{"compound": "rhombohedral PtY8Se3S4", "space_group": "R-3m", "system": "neutral Se-site vacancy, 32-atom simulation cell", "method": "DFT-r2SCAN", "density of electronic states g(E) within roughly 0.4 eV on either side of the Fermi level [states/eV per atom]": 0.480}
{"compound": "orthorhombic Cs2SbH", "space_group": "Pnma", "method": "r²SCAN+rVV10", "Cs-site Vzz [×10²¹ V/m²]": -0.77, "electric field gradient asymmetry η at the cesium nucleus": 0.75, "magnitude of the Cs quadrupole coupling constant [MHz]": 0.064, "highest NQR transition frequency for Cs [MHz]": 0.013, "Sb-site Vzz [×10²¹ V/m²]": 47.7, "electric field gradient asymmetry η at the antimony nucleus": 0.02}
{"compound": "tetragonal AlInZnSe4", "space_group": "I-4", "method": "r²SCAN+rVV10", "magnetic moment [μB per atom]": 0.00}
{"compound": "Y3Tl", "space_group": "Pm-3m", "system": "+0.75% biaxial strain in the (111) plane", "method": "DFT-r2SCAN", "lowest zone-center optical phonon frequency (negative if imaginary) [cm^-1]": 78.77}
{"compound": "tetragonal AlFe8Cu3O16", "space_group": "P-4m2", "method": "r²SCAN+U", "volume [Å3/atom]": 10.7}
{"compound": "tetragonal Bi2YO4Br", "space_group": "P4/mmm", "method": "DFT-r2SCAN", "11 component of the elastic stiffness tensor in Voigt notation [GPa]": 173, "12 component of the elastic stiffness tensor in Voigt notation [GPa]": 92.0, "13 component of the elastic stiffness tensor in Voigt notation [GPa]": 32.4, "33 component of the elastic stiffness tensor in Voigt notation [GPa]": 83.9, "44 component of the elastic stiffness tensor in Voigt notation [GPa]": 26.7, "66 component of the elastic stiffness tensor in Voigt notation [GPa]": 88.3}
{"compound": "orthorhombic Zn3MgO4", "space_group": "Pmn2_1", "system": "(1 0 0)-oriented surface, terminated by MgZnO2 over Zn2O2, from the bulk band edges", "method": "DFT-HSE06", "surface ionization potential [eV]": 6.61}
{"compound": "hexagonal AuCuSr2Sb2", "space_group": "P-6m2", "method": "r²SCAN+rVV10", "B0 [GPa]": 56}
{"compound": "monoclinic MnCaO2Cl", "space_group": "C2/m", "method": "r²SCAN+U", "hole effective mass along b [mₑ]": 2.4, "hole effective mass at 3° from [101] [mₑ]": 17}
{"compound": "rhombohedral alite (C3S)", "method": "DFT-r2SCAN", "vibrational contribution to the free energy at 50 K [meV per atom]": 71, "vibrational contribution to the free energy at 100 K [meV per atom]": 70, "vibrational contribution to the free energy at 200 K [meV per atom]": 62, "vibrational contribution to the free energy at 298 K [meV per atom]": 46, "vibrational contribution to the free energy at 600 K [meV per atom]": -37, "vibrational contribution to the free energy at 1000 K [meV per atom]": -202}
{"compound": "Ti9C4O2", "space_group": "P-3c1", "method": "DFT-r2SCAN", "Drude plasma energy ħΩ_p [eV]": 2.20, "root-mean-square Fermi velocity [×10⁵ m/s]": 1.76, "product of resistivity and mean free path [×10⁻¹⁶ Ω m²]": 19.8, "minimum plasma frequency [eV]": 2.19, "highest plasma frequency ωp in any direction [eV]": 2.23, "electrical resistivity times electron mean free path (ρ·λ) for transport along the best axis [×10⁻¹⁶ Ω m²]": 19.6}
{"compound": "tetragonal aluminum orthoarsenate", "space_group": "I4_1md", "method": "a learned potential, on a structure that the potential relaxed and DFT didn't", "volume of the MLFF-optimized structure without DFT optimization [Å3/atom]": 8.78, "ΔEf with both energy and relaxation from an ML potential instead of DFT [eV/atom]": -2.321, "machine-learned force field energy above the hull of competing phases (MLFF-optimised geometry, not optimised by DFT) [meV per atom]": 18, "observed": "AlAsO4 (P3121): volume 13.63 Å³/atom (293 K, diffraction), formation enthalpy -1431.1 kJ/mol (298.15 K)"}